First-principles data

AlHf3N2 [P63/mmc] was studied in r2SCAN, where its total magnetic moment per atom equals 0.00 μ_B/atom.

Within HSE06, Li2NpPuBr8 [P-1] is found to have a computed smallest direct gap of 2.66 eV.

Within r²SCAN shifted to the HSE06 gap, RbAmO2(CO3) [P63/mmc] is found to have a long-wavelength index of refraction of 1.78, an optical dielectric constant of 3.17, a real refractive index (589 nm) of 1.87, an optical anisotropy Δn in the long-wavelength limit of 0.197, a Δn(589 nm) of 0.165 and a photon energy hν at the 1 per micron onset of direct absorption of 2.53 eV.

cubic CeO2(111) on orthorhombic YCuS2(001) was studied in r²SCAN+rVV10, where its work per unit area to separate the interface into two free surfaces equals 0.60 J m-2, its closest atomic contact across the interface equals 1.92 angstrom and its interface dipole barrier equals -0.03 eV.

Within r2SCAN, Dy3NiGaSe7 [P63] (temp. 300 K) is found to have a phonon frequency below which 50% of the heat is carried of 28 cm⁻¹ and a phonon frequency below which 90% of the heat is carried of 71 cm⁻¹.

Within r²SCAN+rVV10, Cs2Mn3Te4 [Ibam] (temp. 300 K) is found to have a lattice thermal conductivity of 1.0 W/m·K, an isotopically pure κ_ph of 1.1 W/m·K, a lattice thermal conductivity including grain-boundary scattering (100 nm grains) of 0.84 W/m·K, a thermal diffusivity of the lattice of 0.90 mm²/s, a C_V of 1.16 MJ/(m³ K) and a C_v-weighted anharmonic phonon linewidth as % of frequency of 1.7.

In2B2N2SbAs [Cm] was studied in PBEsol, where its Debye temperature Θ_D from the average sound velocity equals 386.2 K.

Li3PmSm2Te6 [C2/m] was studied in r²SCAN+rVV10, where its electron effective mass m* equals 0.38 m_0.

Within LDA, Ni3CuAl2 [P3m1] is found to have an electronic density of states near the Fermi level (within about 0.2 eV) of 0.673 states/eV per atom.

Ca2InAlSe5 [Cmc21] (at 300 K) was studied in r²SCAN+rVV10, where its median speed of heat-carrying phonons along the lowest-κ direction equals 1.3 km s⁻¹ and its median relaxation time of heat-carrying phonons along the lowest-κ direction equals 6.7 ps.

Within r²SCAN+U shifted to the HSE06 gap, SrLaMnFeO6 [Cm] is found to have a computed absorption threshold measured from the band-gap energy of 0.67 eV, a photon energy hν at the 10 per micron onset of direct absorption of 3.22 eV, a linear absorption coefficient (direct transitions, 589 nm) of 0.00 per μm and an ideal solar cell efficiency for a 0.5 μm thick absorber with direct absorption only of 2.2 %.

Hf2MoIr [P4/mmm] was studied in r2SCAN, where its intensity reflection coefficient at 450 nm equals 47 %, its intensity reflection coefficient at 550 nm equals 51 %, its intensity reflection coefficient at 633 nm equals 57 % and its intensity reflection coefficient at 650 nm equals 59 %.

Within r²SCAN + spin-orbit coupling, Pd2MnSn [Fm-3m] is found to have a m_L(Pd) with spins along the a direction of 0.005 μ_B and a m_L(Mn) with spins along the a direction of 0.007 μ_B.

Within r2SCAN, Sc3NSe [Cmcm] is found to have a N(E_F) of 0.57 per eV per atom.

Within MACE-MPA-0 (machine-learned potential), TaV5N10 [Cm] is found to have a Voigt–Reuss–Hill shear modulus of 53.39 GPa, a Hill-averaged Young's modulus of 141.2 GPa, a Γ-point frequency of the computational cell's topmost phonon branch of 579.2 cm⁻¹, a Poisson's ratio from the Hill-averaged bulk and shear moduli of 0.322, a longitudinal wave velocity of the polycrystalline aggregate of 6.114 km s⁻¹ and a v_t (polycrystal) of 3.131 km s⁻¹.

Sr6Si2O [P21/c] was studied in r2SCAN, where its bulk modulus K equals 29 GPa.

stannite copper cadmium germanium selenide was studied in r2SCAN, where its computed VBM–CBM gap equals 0.16 eV. In the lab, it shows a band gap of 1.29 eV (α, stannite type).

AgCu3O2 [R-3m] (temperature: 900, bands: hse06, carriers: holes, doping: 19) was studied in perturbation theory (r²SCAN+U), where its high-frequency dielectric constant used as input to AMSET equals 6.9.

Fe2GaB2 [I41/amd] was studied in r²SCAN, by a search for non-collinear orders, where its net moment μ_net with unconstrained spin directions equals 3.01 μB per formula unit.

Within HSE06, half-Heusler TiIrSb [F-43m] is found to have a computed VBM–CBM gap of 1.75 eV. Measurements on it find an optical gap of 2.4 eV (diffuse reflectance).

Within r²SCAN+U, a neutral Mn vacancy in 15R-BaMnO3 [R-3m] (site 6c at 0 0 0.36, Mn-rich) is found to have a change in total magnetization of 1 μ_B.

Within r²SCAN+rVV10, Sr2GaAsTe5 [Cmc21] is found to have a principal EFG component V_zz at the Ga site of -2.28 ×10²¹ V/m², an electric field gradient asymmetry η at the gallium nucleus of 0.87, an unsigned quadrupole coupling constant (QCC) of Ga of 9.42 MHz, a highest Ga NQR frequency of 5.26 MHz, a principal EFG component V_zz at the As site of -6.11 ×10²¹ V/m² and an electric field gradient asymmetry η at the arsenic nucleus of 0.33.

CaLaNiCu [Amm2] was studied in r2SCAN, where its ε_2 at 0.5 eV excluding the intraband (Drude) term equals 74, its ε_2 at 0.75 eV excluding the intraband (Drude) term equals 46, its ε_2 at 1 eV excluding the intraband (Drude) term equals 31, its ε_2 at 1.25 eV excluding the intraband (Drude) term equals 23, its ε_2 at 1.5 eV excluding the intraband (Drude) term equals 21 and its ε_2 at 2 eV excluding the intraband (Drude) term equals 16.

Ti2V2Zn [I4/mmm] was studied in r2SCAN, where its smallest vanadium–vanadium separation d_min equals 2.60 angstrom, its nearest-neighbour Ti–V distance equals 2.71 angstrom and its nearest-neighbour Ti–Zn distance equals 2.73 angstrom.